{"formula": "B1 scandium(III) nitride", "xc": "r2SCAN, harmonic", "min ω_opt(Γ) (r2SCAN, < 0 if imaginary) [cm^-1]": 300, "highest zone-centre mode frequency from r²SCAN, neglecting LO–TO splitting [cm^-1]": 300, "lowest cell-doubling phonon frequency (r2SCAN, negative if imaginary) [cm^-1]": 213, "max. imag. phonon freq. (r2SCAN, listed as negative, 0 if none) [cm^-1]": 0, "highest frequency in the r²SCAN phonon dispersion [cm^-1]": 673, "avg. phonon freq. (DFT, r2SCAN) [cm^-1]": 381, "measured": "ScN (Fm-3m): highest zone-centre phonon 340.7 cm⁻¹ (film, spectroscopic ellipsometry)"}